At the PBEsol level, MgSr (Pm3̄m, no. 221) shows a mean linear thermal expansion coefficient at 300 K of 22.48 10⁻⁶/K, a mean Grüneisen parameter at 300 K of 1.220, a heat capacity at constant pressure at 300 K of 51.02 J/(mol K) and an entropy at 298.15 K of 87.46 J/(mol K).
At the r²SCAN, quasi-harmonic to first order, at constant pressure, with the electrons' part, if any level, K₄OBr₂ (C2/m, no. 12) shows a heat capacity at constant pressure at 300 K by r2SCAN of 179.9 J/(mol K).
At the PBEsol level, defect chalcopyrite HgGa₂Te₄ shows a lowest optical phonon at the zone centre (negative if imaginary) of 42.22 cm⁻¹, a mean linear thermal expansion coefficient at 300 K of 9.119 10⁻⁶/K, a mean Grüneisen parameter at 300 K of 0.657, a heat capacity at constant pressure at 300 K of 170.10 J/(mol K) and an entropy at 298.15 K of 317.66 J/(mol K).
According to a learned potential, quasi-harmonic to first order, at constant pressure, on a structure that the potential relaxed and DFT didn't, Cs₂Mo₃Sb₃ (P6̄m2, no. 187) has a heat capacity at constant pressure at 300 K by a learned potential of 196.0 J/(mol K).
At the PET-MAD, harmonic (on a structure that the potential relaxed and DFT didn't) level, LiPdH₂ (P4/mmm, no. 123) shows a ratio of the lowest phonon gap's upper edge to its lower (1 if there is no gap) by a learned potential of 1.89, a zero-point energy by a learned potential of 102.4 meV per atom, a vibrational entropy at 298 K by a learned potential of 70.8 J/(mol K) and a harmonic heat capacity at 298 K by a learned potential of 64.8 J/(mol K).
At the PBEsol level, SrSi (Cmcm, no. 63) shows a lowest optical phonon at the zone centre (negative if imaginary) of 110.0 cm⁻¹, a mean linear thermal expansion coefficient at 300 K of 13.33 10⁻⁶/K, a mean Grüneisen parameter at 300 K of 1.284, a heat capacity at constant pressure at 300 K of 48.06 J/(mol K) and an entropy at 298.15 K of 67.90 J/(mol K).
At the PET-MAD, harmonic (on a structure that the potential relaxed and DFT didn't) level, PbMgSe₂ (Pmn2₁, no. 31) shows a ratio of the lowest phonon gap's upper edge to its lower (1 if there is no gap) by a learned potential of 1, a zero-point energy by a learned potential of 22.5 meV per atom, a vibrational entropy at 298 K by a learned potential of 170.8 J/(mol K) and a harmonic heat capacity at 298 K by a learned potential of 96.4 J/(mol K).
At the PBEsol level, B1 KCl shows a mean linear thermal expansion coefficient at 300 K of 36.61 10⁻⁶/K, a mean Grüneisen parameter at 300 K of 1.569, a heat capacity at constant pressure at 300 K of 51.02 J/(mol K) and an entropy at 298.15 K of 82.32 J/(mol K). In experiments on KCl (Fm-3m), the linear thermal expansion coefficient is 37.4 10⁻⁶/K (single crystal), the Grüneisen parameter is 1.6 (298 K, thermal expansion), the heat capacity is 51.3 J/(mol K) (298 K) and the standard entropy is 82.6 J/(mol K) (298.15 K, evaluated compilation).
At the PBEsol level, HfIr3 (Pm-3m) shows a lowest optical phonon at the zone centre (negative if imaginary) of 135.0 cm⁻¹, a mean linear thermal expansion coefficient at 300 K of 6.454 10⁻⁶/K, a mean Grüneisen parameter at 300 K of 2.214, a heat capacity at constant pressure at 300 K of 99.08 J/(mol K) and an entropy at 298.15 K of 144.24 J/(mol K).
At the a learned potential, harmonic, at constant volume, on a structure that the potential relaxed and DFT didn't level, Sr₄Ni₁₁O₂₅ (P1̄, no. 2) (element: Ni) shows a harmonic heat capacity at 298 K by a learned potential of 708 J/(mol K).
At the PET-OMAD-S (machine-learned potential) level, SrCd₂P₂ (C2/m, no. 12) shows a mean linear thermal expansion coefficient at 300 K of 12.57 10⁻⁶/K, a mean Grüneisen parameter at 300 K of 1.327, a heat capacity at constant pressure at 300 K of 119.50 J/(mol K) and an entropy at 298.15 K of 183.35 J/(mol K).
At the PBEsol level, Mg3TiB8 (P6/mmm) shows a mean linear thermal expansion coefficient at 300 K of 7.300 10⁻⁶/K, a mean Grüneisen parameter at 300 K of 1.303, a heat capacity at constant pressure at 300 K of 192.5 J/(mol K) and an entropy at 298.15 K of 133.2 J/(mol K).
According to harmonic phonons (r²SCAN+U, with PBEsol+U's Born charges), NiCoF₄ (Cmmm, no. 65) has a ratio of the lowest phonon gap's upper edge to its lower (1 if there is no gap) by r2SCAN+U of 1, a zero-point energy by r2SCAN+U of 52.1 meV per atom, a vibrational entropy at 298 K by r2SCAN+U of 135.6 J/(mol K) and a harmonic heat capacity at 298 K by r2SCAN+U of 126.6 J/(mol K).
According to a learned potential, harmonic, on a structure that the potential relaxed and DFT didn't, BaPbCl₄ (Pmc2₁, no. 26) has a ratio of the lowest phonon gap's upper edge to its lower (1 if there is no gap) by a learned potential of 1, a zero-point energy by a learned potential of 22.8 meV per atom and a vibrational entropy at 298 K by a learned potential of 253.2 J/(mol K).
At the PBEsol level, Heusler ScCu₂Ga shows a lowest optical phonon at the zone centre (negative if imaginary) of 121.8 cm⁻¹, a mean linear thermal expansion coefficient at 300 K of 16.08 10⁻⁶/K, a mean Grüneisen parameter at 300 K of 2.070, a heat capacity at constant pressure at 300 K of 98.24 J/(mol K) and an entropy at 298.15 K of 141.36 J/(mol K).
According to r²SCAN+rVV10, quasi-harmonic to first order, at constant pressure, with the electrons' part, if any, KCaBi (P4/nmm, no. 129) has a heat capacity at constant pressure at 300 K by r2SCAN of 75.0 J/(mol K).